Computed values

Task: estimate the r²SCAN result for Re6Co6As [R-3m].
Answer: formation energy 0.10 eV/atom

Q: What does r²SCAN+rVV10 give for F6NRb [R-3]?
A: The formation energy is -0.85 eV/atom.

Task: estimate the GGA-PBEsol result for vacancy-ordered double perovskite Cs2SnBr6 [Fm-3m].
Answer: formation energy -1.41 eV/atom

Q: What does r²SCAN give for LiO6ScTi2 [Pmc2_1]?
A: The formation energy is -3.33 eV/atom.

Q: What does GGA-PBE give for Li4MnN5 [P-3]?
A: The formation energy is -0.29 eV/atom.

Task: estimate the GGA-PBE result for CuHfPt4 [P4/mmm].
Answer: formation energy -0.76 eV/atom

Q: What does GGA-PBEsol give for Al2NP [P3m1]?
A: The formation energy is -0.71 eV/atom.

Task: estimate the r²SCAN result for SrGeN [P4/nmm].
Answer: formation energy -0.68 eV/atom

Q: What does rev-vdW-DF2 give for BiBrSb2Te [R3m]?
A: The formation energy is -0.25 eV/atom.

Q: What does DFT-LDA give for AgNi2Si [Fm-3m]?
A: The formation energy is -0.12 eV/atom.

Q: What does r²SCAN give for SnTi2 [P6_3/mmc]?
A: The formation energy is -0.19 eV/atom.

Task: estimate the SevenNet-0+D3(BJ) (machine-learned potential) result for O7Sc2SiTi [Cm].
Answer: formation energy -3.31 eV/atom

Q: What does r²SCAN give for WTcSb [F-43m]?
A: The formation energy is 0.16 eV/atom.

Q: What does r²SCAN give for Ca3P [Pnma]?
A: The formation energy is -0.76 eV/atom.

Q: What does rev-vdW-DF2 give for As2Ge2Sn3Te5 [Cm]?
A: The formation energy is -0.13 eV/atom.

Task: estimate the GGA-PBEsol result for O3RbRe [Pm-3m].
Answer: formation energy -1.71 eV/atom

Q: What does GGA-PBEsol give for BInP2 [R3m] (remark: doubtful: it includes the strain energy of another functional's geometry)?
A: The formation energy is 0.15 eV/atom.

Task: estimate the GGA-PBE result for BS2Tl [Cc].
Answer: formation energy -0.46 eV/atom

Q: What does r²SCAN+U give for IrK2O6Ti [Fm-3m]?
A: The formation energy is -1.97 eV/atom.

Task: estimate the r²SCAN result for AsBaMn2O6 [I4mm].
Answer: formation energy -2.00 eV/atom

Q: What does rev-vdW-DF2 give for Cu2Ge2La [I4/mmm] (remark: doubtful: it includes the strain energy of another functional's geometry)?
A: The formation energy is -0.54 eV/atom.

Q: What does PET-OMAD-S (machine-learned potential) give for RhTa3 [Pm-3m]?
A: The formation energy is -0.07 eV/atom.

Task: estimate the HSE result for Sr2Lu6O11 [P1].
Answer: formation energy -3.44 eV/atom

Q: What does r²SCAN+rVV10 give for BeMgTe4Zn2 [I-4]?
A: The formation energy is -0.61 eV/atom.

Q: What does r²SCAN give for AuSn2 [Pa-3]?
A: The formation energy is -0.06 eV/atom.
Experimentally, AuSn2 (Pbca) has a formation enthalpy of -42.61 kJ/mol, or -0.1472 eV/atom (solution calorimetry).

Task: estimate the r²SCAN result for AcH2Pt [R-3m].
Answer: formation energy -0.81 eV/atom

Q: What does r²SCAN+rVV10 give for Cs2LuInBr6 [P21/c]?
A: The formation energy is -1.83 eV/atom.

Q: What does r²SCAN+rVV10 give for BO3Sb [Pbcm]?
A: The formation energy is -1.97 eV/atom.

Q: What does r²SCANh give for K3Mg4Se4Br3 [Cmc21]?
A: The formation energy is -1.69 eV/atom.

Q: What does r²SCAN+rVV10 give for BrCsF4Pb2 [P4/mmm]?
A: The formation energy is -2.42 eV/atom.

Q: What does r²SCAN give for Ca4In3Si [Im-3m]?
A: The formation energy is -0.47 eV/atom.

Q: What does r²SCAN give for H3Na2Pt [Immm]?
A: The formation energy is -0.39 eV/atom.